Computed values

| formula | space group | case | method | remark | result | observed |
|---|---|---|---|---|---|---|
| P42/mnm RuO2(100) on I4/mmm RbAgO(101) | - | - | r2SCAN+rVV10 with HSE06 band edges | this method failed a lab check: a barrier's change between two metals on one substrate | Schottky barrier Φ_n 2.04 eV; Schottky barrier Φ_p 0.845 eV | - |
| hexagonal C2 Cr4 Ga1 S1 | P-6m2 | - | DFT (r2SCAN) | - | enthalpy of formation -0.3 eV atom⁻¹ | - |
| Y2PtAg | Fm-3m | - | PET-OMAD-S (machine-learned potential) | - | min. optical phonon freq. at Γ (imag. as negative) 61.58 cm-1 | - |
| orthorhombic In2 Sc1 Y2 | Immm | - | DFT (r2SCAN) | - | Re ε_r at 633 nm wavelength -2.8; dielectric loss factor ε″ at 633 nm wavelength 13 | - |
| L12 Fe3Ge | - | under uniaxial strain of -1% in the [111] direction | BEEF-vdW | - | atomic volume 12 Å³ per atom | unstrained Fe3Ge (P63/mmc): volume 12.21 Å³/atom (diffraction) |
| rhombohedral Co1 Ga1 Na2 O4 | R-3m | - | r2SCAN+U | - | enthalpy of formation -1.8 eV atom⁻¹ | - |
| monoclinic As1 Sc5 Se5 | C2/m | - | DFT (r2SCAN) | - | stiffness coefficient c46 -0.3 GPa | - |
| rhombohedral Mn3 Os1 Ta2 | R-3m | - | DFT (r2SCAN) | - | magnitude of e²qQ/h at the Mn site 19.0 MHz; Mn NQR frequency ν_NQR (highest line) 5.60 MHz | - |
| YSb4Te7 | P-3m1 | - | r2SCAN+rVV10 | - | imaginary part of the interband dielectric function at 3 eV 21; imaginary part of the interband dielectric function at 5 eV 4.6 | - |
| orthorhombic Al1 As1 In1 P1 | Pmn21 | - | DFT-PBEsol | - | atomic volume 24 Å³ per atom | - |
| orthorhombic Al1 Pb1 Rb1 Te3 | Cmcm | - | r2SCAN+rVV10 | - | 5s orbital population per Te atom (occupied states) 1.7; Te 5s-band center vs. VBM (occupied states) -10.78 eV; 5p orbital population per Te atom (occupied states) 4.6; Te 5p-band center vs. VBM (occupied states) -2.15 eV | - |
| hexagonal barium aluminum borate difluoride | P-62c | O vacancy (VO) | hybrid DFT (HSE06) | further charges may be stable | (2+/0) defect level above the top of the valence band 3.95 eV; (2+/0) defect level below the bottom of the conduction band 4.35 eV; (0/1−) defect level above the top of the valence band 7.57 eV; (0/1−) defect level below the bottom of the conduction band 0.73 eV; (1−/2−) defect level above the top of the valence band 7.71 eV; (1−/2−) defect level below the bottom of the conduction band 0.59 eV | - |
| trigonal Hg2 S1 Te1 | P3m1 | - | GAM | without LO-TO splitting | highest Γ-point phonon frequency 230 cm-1 | - |
| orthorhombic Ag2 S1 Sn1 Te2 | Cmc21 | - | r2SCAN with spin–orbit coupling | The undoped crystal's own electrons and holes change the coefficient by 10 μV/K or more up to 10¹⁹ per cm³ at 300 K, up to 10²⁰ at 600 K and up to 10²⁰ at 900 K, and the second set's often at heavier doping and lower temperature too. Those values, of which some even have their sign reversed, hang on the gap, and on giving electrons and holes the same relaxation time. r2SCAN usually makes a gap too narrow. HSE06 gives these bands a gap of 0.52 eV | σ_cc/τ at zero doping and T = 300 K 0.19 ×10¹⁸ per Ω m s; σ_cc/τ at zero doping and T = 600 K 1.4 ×10¹⁸ per Ω m s; σ_cc/τ at zero doping and T = 900 K 3.0 ×10¹⁸ per Ω m s | - |
| hexagonal As1 Bi1 Zr2 | P63/mmc | - | DFT (r2SCAN) | - | atomic volume 23 Å³ per atom | - |
| CuAl3Se5 | P1 | - | DFT (r2SCAN) | - | stiffness coefficient c11 66.4 GPa; stiffness coefficient c12 35.0 GPa; stiffness coefficient c13 32.6 GPa; stiffness coefficient c22 87.1 GPa; stiffness coefficient c23 21.3 GPa; stiffness coefficient c33 80.6 GPa | - |